Q: What does r²SCAN give for Sc4GaTe3 (space group P2/c)?
A: The states at the Fermi level is 0.37 per eV per atom.

Q: What does DD-PBE0 give for a neutral As-site vacancy (site 1 of 4) in Ga6AlP3As4 (space group Cm, no. 8) (42-site supercell) (remark: doubtful: the step to a band edge, which was taken from another method's bands, may not hold here)?
A: The calculated gap between filled and empty levels is 0.000 eV.

Task: estimate the PBEsol+U result for LaCrCl2F4 (space group I4/mmm, no. 139) (FM).
Answer: largest spin moment on one atom 2.900 μB

Task: estimate the r2SCAN with HSE06 band edges result for a Ga antisite on the Bi site in BiGaTeO6 (space group P312, no. 149).
Answer: unpaired electrons (charge 0) 0.00, unpaired electrons (charge -1) 1 and unpaired electrons (charge -2) 0.00

Q: What does r2SCAN with HSE06 band edges give for a Te-site vacancy in Mg3TeO6 (magnesium orthotellurate) (space group R-3, no. 148) (3b (0 0 0.5), allowed μi giving the lowest defect E_form)?
A: The formation energy with Fermi level at valence band top (charge -4) is 22.41 eV, the formation energy with Fermi level at valence band top (charge -5) is 27.16 eV and the formation energy with Fermi level at valence band top (charge -6) is 32.30 eV.

Q: What does r2SCAN+U give for Co2Ta2O7 (space group C2/m)?
A: The electrons per atom (filled shells, Co 3d) is 7.1, the band centre from the valence band top (filled shells, Co 3d) is -2.60 eV, the electrons per atom (filled shells, Ta 5d) is 2.4, the band centre from the valence band top (filled shells, Ta 5d) is -4.38 eV, the electrons per atom (filled shells, O 2p) is 5.0 and the band centre from the valence band top (filled shells, O 2p) is -3.23 eV.

Task: estimate the r2SCAN+rVV10 result for amorphous Si77Mg23 oxynitride with 68% N (remark: a learned potential made the glass).
Answer: density 2.92 g/cm³

Q: What does r2SCAN+rVV10 give for CaSn3Te4 (space group Cmmm)?
A: The bulk over shear modulus is 1.66, the longitudinal sound speed is 3.73 km/s, the transverse sound speed is 2.16 km/s, the mean sound speed is 2.39 km/s, the Debye temperature is 224 K and the minimum lattice thermal conductivity is 0.44 W/(m K).

Experiment gives BiMnO3 (monoclinic distorted perovskite, C2/c) a saturation moment per atom of 0.72 μB (ceramic, 5 K, magnetometry).
Q: What does r2SCAN + SOC give for BiMnO3 (space group Pnma)?
A: The magnetic anisotropy constant is 0.49 MJ/m³, the magnetic anisotropy energy is 0.19 meV per magnetic atom, the magnetic anisotropy field is 1.6 T, the magnetic hardness parameter is 1.02, the bound on the energy product is 118 kJ/m³ and the spin magnetisation is 0.77 T.

Q: What does GGA-PBEsol give for CdZn3S3Se (space group P3m1, no. 156)?
A: The bulk modulus is 69 GPa.

Q: What does r2SCAN+U give for Fr2LiPuBr6 (space group Fm-3m, no. 225)?
A: The field gradient Vzz (Br) is 10.3 ×10²¹ V/m², the field gradient's asymmetry (Br) is 0.04, the quadrupole coupling size (Br) is 76.9 MHz and the highest NQR line (Br) is 38.5 MHz.

Task: estimate the r2SCAN and r2SCAN+rVV10 result for TlBiSe2 (thallium bismuth diselenide) (space group R-3m, no. 166).
Answer: electronic permittivity 16.6, ionic permittivity 68.3, refractive index 4.08, birefringence 0.105, reflectance below the gap 0.367 and electronic polarisability 23.6 Å³ per formula unit

Q: What does LDA give for Pt substituting for Pd in Mg5Pd (space group P31m, no. 157) (site fraction 1/12)?
A: The density of states within about 0.4 eV of the Fermi level is 0.386 states/eV per atom.

Q: What does r²SCAN give for La3Gd5O12 (space group I212121, no. 24)?
A: The electron density of states mass is 0.49 m_e, the effective density of conduction states at 300 K is 8.5e+18 per cm³, the distance to the next conduction band of its spin is 0.19 eV, the distance to the conduction bottom of the other spin is 0.04 eV, the hole mass is 5.0 m_e and the hole density of states mass is 5.1 m_e.

Q: What does r²SCAN give for Zr2Ga (space group I4/mcm, no. 140)?
A: The superconducting gap is 0.25 meV, the gap spread is 43 %, the London penetration depth is 60 nm, the coherence length is 220 nm, the Sommerfeld coefficient with phonon enhancement is 8.9 mJ/(K² mol of formula units) and the states of both spins at Fermi level is 0.82 per eV per atom.

Task: estimate the r2SCAN+rVV10 and r2SCAN result for La5AgSe8 (space group I-4, no. 82).
Answer: strongest infrared line 131 cm-1, strongest infrared line's intensity 894 km/mol, total infrared intensity 4327 km/mol and highest polar longitudinal frequency 209 cm-1